DFT results

ZrTi2AlB (P4/mmm) by PET-MAD-S 1.6 (machine-learned potential) → volume per atom 16.8 Å3/atom
HgCd3Te4 (I-42m) by r2SCAN+rVV10 → K0 43 GPa
Mg3PdO2(BO3)2 (C2/m) by r2SCAN shifted to the HSE06 gap → threshold energy for direct absorption of 1 per micrometer 3.07 eV, calculated optical absorption onset relative to Eg 0.13 eV, threshold energy for direct absorption of 10 per micrometer 3.12 eV, absorption coefficient at 589 nm from direct transitions 0.00 per μm, ideal solar cell efficiency for a 0.5 μm thick absorber with direct absorption only 3.6 %
Y2RhZn3 (Cm) by r2SCAN (remark: metallic, and in good metals electrons carry most of the heat) → B/G ratio 3.44, longitudinal elastic wave velocity (vl) 4.21 km s⁻¹, vt 1.93 km s⁻¹, mean sound velocity vm 2.17 km s⁻¹, Debye temperature θD 242 K, minimum lattice thermal conductivity κ_min 0.63 W m⁻¹ K⁻¹
Mg7Sn2Sb2 (R-3m), temperature: 300, bands: hse06, carriers: electrons, doping: 19 by AMSET without the carriers' screening of phonons (r2SCAN's bands fitted to HSE06's, with spin-orbit coupling) → μe (AMSET, 300 K) 181 cm²/(V s), μe (AMSET, 300 K, second-best axis) 202 cm²/(V s), relative contribution of polar optical phonons to electron scattering in the pure crystal at 300 K 91 %, intrinsic electron–polar-phonon scattering rate at 300 K 38.1 per ps, electron mobility at n = 10¹⁹ cm⁻³ and 300 K (AMSET) 142 cm²/(V s), n-type electrical conductivity from AMSET at a carrier density of 10¹⁹ cm⁻³ and T = 300 K 234 S/cm
HfTiCu2Sn4(100) surface (P4mm), TiCuSn2 termination above HfCuSn2 by r2SCAN → electron work function 4.47 eV
thortveitite-type In2Ge2O7, V_O (q = 0), 2c site (0, 0, 0.5), under O-rich conditions by r2SCAN → defect formation energy (no ionic relaxation) 4.44 eV, change in total magnetization 0.0 μ_B
EuCuSb (P6_3/mmc), Sb_Cu (q = 0), 24 atoms/cell by PBEsol → mean outward displacement of first-shell atoms from the defect site 0.303 Å, maximum host-atom displacement 0.303 Å
NiPt3Si4 (Pm), H_i by r2SCAN → change in total magnetic moment of the cell on adding one H atom 0.00 μ_B
Fm-3m ZrN(100) on Fm-3m RbF(100) by r2SCAN+rVV10 (remark: this method failed a lab check: work of separation) → work of separation 0.402 J/m2
SiGeSb2Se6 (R-3), R-3 order with 100% unlike pairs by r2SCAN+D3(BJ) → hole effective mass (harmonic mean over directions) 0.507 m_0, total-energy difference E − E(ordered R3) 0.079 meV/atom
MoWCoNi2Si4 (P1) by HSEsol+SOC → calculated VBM–CBM gap 0.00 eV
Y2ScRh3 (P4/mmm) by r2SCAN → shear modulus G 40.2 GPa, elastic modulus 109 GPa, ν 0.36, volumetric mass density 7.83 g/cm³, inverse volume compressibility 126 GPa, universal anisotropy index A^U 0.09
SiC2.448 glass (2.052 g/cc) by r2SCAN+rVV10 (remark: a learned potential made the glass; this method failed its lab check; its conductivities tend to be low) → vibrational thermal conductivity at 100 K in the Allen–Feldman model 0.393 W m⁻¹ K⁻¹, vibrational thermal conductivity at 150 K in the Allen–Feldman model 0.604 W m⁻¹ K⁻¹, vibrational thermal conductivity at 200 K in the Allen–Feldman model 0.758 W m⁻¹ K⁻¹, vibrational thermal conductivity at 250 K in the Allen–Feldman model 0.867 W m⁻¹ K⁻¹, vibrational thermal conductivity at 400 K in the Allen–Feldman model 1.05 W m⁻¹ K⁻¹, vibrational thermal conductivity at 500 K in the Allen–Feldman model 1.11 W m⁻¹ K⁻¹
CuMgMo2N3 (P-3m1) by r2SCAN → volumetric mass density 7.36 g/cm³, decomposition energy ΔEd (compound minus competing phases) 77 meV/atom, cohesive energy 5.15 eV/atom, D(EF) 0.15 per eV per atom
FrCuZrSe3 (Cmcm) by r2SCAN+rVV10 → NN Cu–Se separation 2.40 Å, NN Zr–Se separation 2.72 Å, NN Fr–Se separation 3.61 Å
Sr2PdAuSb2 (P-6m2) by r2SCAN+rVV10 → ε2 at 3 eV excluding the intraband (Drude) term 8.1, ε2 at 5 eV excluding the intraband (Drude) term 5.6
SrCrN3 (P2_1/m) by HSE06 → calculated single-spin-channel band gap 1.58 eV
CoGa2VTe6 (P3m1) by HSE06+D3 (remark: the magnetic order is undecided) → largest atom-resolved magnetic moment 2.55 μ_B, volume magnetization μ0M 0.09 T, energy of the lowest non-ferromagnetic order relative to the ferromagnetic state -14 meV per magnetic atom
Fe5Ga3 (Cmmm) by r2SCAN → largest atom-resolved magnetic moment 2.78 μ_B, volume magnetization μ0M 1.50 T, abs((N_↑ − N_↓)/(N_↑ + N_↓)) at EF 12 %, energy of the lowest non-ferromagnetic order relative to the ferromagnetic state 73 meV per magnetic atom
wurtzite CdS by revPBE+D3 → polycrystalline shear modulus G 13.8 GPa, isotropic modulus of elasticity E 38.4 GPa, isotropic Poisson's ratio 0.391, elastic constant C11 77.8 GPa, elastic constant C12 52.1 GPa, elastic constant C13 45.0 GPa [expt.: shear modulus 15 GPa (hexagonal, polycrystal, 293 K), Young's modulus 45 GPa, Poisson's ratio 0.364 (isotropic average of measured elastic constants), C11 81 GPa (wurtzite, single crystal, isothermal, static bending and torsion), C12 58.1 GPa (wurtzite, 300 K), C13 51 GPa]
příbramite (CuSbSe2) (Pnma), Cu_Sb, defect formation energy minimized over growth conditions by r2SCAN+rVV10 with HSE06 band edges (remark: further charges may be stable) → defect formation energy at the valence band maximum (q = -1) 1.25 eV, defect formation energy at the valence band maximum (q = -2) 1.42 eV, defect formation energy at the valence band maximum (q = -4) 3.04 eV
CuAu-ordered CuAlS2 by r2SCAN → K0 90 GPa [expt.: CuAlS2 (I-42d): bulk modulus 99 GPa (300 K, X-ray diffraction under pressure)]
Zr2RhAu (Amm2) by r2SCAN → 4d-projected local density of states at the Fermi level per eV per zirconium atom 0.82, 4d-projected local density of states at the Fermi level per eV per rhodium atom 0.25, 5d-projected local density of states at the Fermi level per eV per gold atom 0.082
Ga2TeSeS (Cc) by r2SCAN and r2SCAN+rVV10 (remark: signs depend on the cell's orientation) → ionic Pockels coefficient r33 1.43 pm/V, ionic Pockels coefficient r13 -2.26 pm/V, ionic Pockels coefficient r11 1.83 pm/V, ionic Pockels coefficient r23 -0.35 pm/V, ionic Pockels coefficient r51 -0.45 pm/V, ionic Pockels coefficient r42 -0.10 pm/V
HfZrNi4Al2 (P-6m2) by r2SCAN → real part ε1 of the complex permittivity for 633 nm light 5.6, imaginary part of the dielectric function at 633 nm 13
Sb3Te2S (P-3m1) by r2SCAN+rVV10 → shear modulus G 20 GPa, elastic modulus 49 GPa
La2RuIrP2O2 (P-4m2) by r2SCAN → 5d-projected local density of states at the Fermi level per eV per lanthanum atom 0.095, 4f-projected local density of states at the Fermi level per eV per lanthanum atom 0.030, 4d-projected local density of states at the Fermi level per eV per ruthenium atom 0.26, 5d-projected local density of states at the Fermi level per eV per iridium atom 0.17, 3p-projected local density of states at the Fermi level per eV per phosphorus atom 0.16, 2p-projected local density of states at the Fermi level per eV per oxygen atom 0.019
Zr2TeSe (P4mm) by r2SCAN → DOS at EF 0.57 per eV per atom
α-WO3 (P4/nmm), [001]–[110] shear strain: +1.5% by GW (G0W0@PBE) → calculated minimum direct band gap 1.586 eV [expt.: unstrained WO3 (P21/c): smallest direct gap 3.5 eV (direct optical gap, photoelectrochemical)]
ScAl3(110)/SnO2(100) interface by r2SCAN+rVV10 with HSE06 band edges (remark: this method failed a lab check: a barrier's change between two metals on one substrate) → Schottky barrier Φn -0.47 eV, Schottky barrier Φp 3.32 eV
Rb5NpS6 (C2/m) by r2SCAN+rVV10 shifted to the HSE06 gap → calculated optical absorption onset relative to Eg 0.47 eV, threshold energy for direct absorption of 10 per micrometer 2.34 eV, absorption coefficient at 589 nm from direct transitions 0.11 per μm, ideal solar cell efficiency for a 0.5 μm thick absorber with direct absorption only 14.3 %